* Mg2SSe4TeZn4 [C2/m], in the Mg2Cd4TeSSe4 lattice: r²SCAN theoretical Eg 0.00 eV
* CoTi2O5 [Cmcm]: r2SCAN+U theoretical Eg 2.38 eV
* double perovskite La2LiO6Ta: HSE06 theoretical Eg 5.63 eV
* pyrochlore gadolinium stannate: HSE06 theoretical Eg 4.53 eV; vs experiment: band gap = 4.9 eV (experimental value quoted from Pei et al.)
* MgNi2O6W [R3]: HSE06 theoretical Eg 3.79 eV
* FH5Na6 [C2/m]: HSE06 theoretical Eg 5.23 eV
* (Ag0.625Cu0.375)2CdGeS4 [Pmn21], randomly substituted solid solution: HSE06 theoretical Eg 1.62 eV
* K2LiP [R3m]: TASK theoretical Eg 1.62 eV
* Lu2Ni3P4 [P-4m2]: HSE06 theoretical Eg 0.00 eV
* AuCuIn2Pd6 [P-1], +1.6% equibiaxial strain in (001), other strain components zero: HSEsol+SOC theoretical Eg 0.00 eV
* Ni2Ti [Fd-3m], in the TiMo2 lattice: GGA-PBEsol theoretical Eg 0.00 eV
* C2H6Te2 [C2/c]: HSE06 theoretical Eg 2.11 eV
* N-niobium pentoxide, (001) in-plane biaxial strain of +2%: HSE06 theoretical Eg 2.98 eV; vs experiment: Nb2O5 (phase not stated): band gap = 3.4 eV (n-type)
* Cu2CdSiSTe2Se [Cm], +1.2% shear strain between [100] and [010]: HSE06 theoretical Eg 1.26 eV
* L10 FeNi, [100] axis strained uniaxially by +1.5%: GGA-PBEsol theoretical Eg 0.00 eV
* nickel diselenide (NiSe2) [P-3m1]: HSE06+D3(BJ) theoretical Eg 0.00 eV
* La8Pd2Rh [C2/m]: r²SCAN theoretical Eg 0.00 eV
* Ag3Zn [I4/mmm]: r²SCAN theoretical Eg 0.00 eV
* Ga0.867Ru0.133As [F-43m], randomly substituted solid solution: HSE06 theoretical Eg 0.49 eV
* Cu4Hf3Ni2 [P-62m]: r²SCAN theoretical Eg 0.00 eV
* RbZnMnCl5 [C2/c]: r2SCAN+U+rVV10 theoretical Eg 4.17 eV
* Mn3Te8 [R-3]: r2SCAN+rVV10 theoretical Eg 0.00 eV
* strontium lithium nitridoaluminate (LiSrAl3N4) [P-1], r2SCAN-optimized structure: G0W0 from PBE theoretical Eg 4.53 eV; vs experiment: optical gap = 4.7 eV
* BaLaPtTe3 [Cmcm]: HSE06 theoretical Eg 0.00 eV
* ClF2IK2 [I4mm]: r²SCAN theoretical Eg 1.74 eV
* Ruddlesden–Popper O7Sr3Ti2: GW (G0W0 from r2SCAN) theoretical Eg 3.73 eV; vs experiment: band gap = 3.44 eV (powder, 295 K, diffuse reflectance)
* Cl5Pb2Rb [P21/c]: HSEsol theoretical Eg 4.50 eV; vs experiment: band gap = 4.83 eV (monoclinic)
* Hg2Mg3SSe4 [Cm]: HSE06 theoretical Eg 1.04 eV
* sørensenite (Na4Be2SnSi6O18·2H2O): HSE06 theoretical Eg 6.15 eV
* F6InMoPb [P-31c]: HSE06 theoretical Eg 3.09 eV
* AgInY [P63/mmc]: r²SCAN theoretical Eg 0.00 eV
* rock-salt ytterbium monoxide: HSE06 theoretical Eg 0.63 eV; vs experiment: YbO (Fm-3m): band gap = 0.25 eV (film, optical absorption)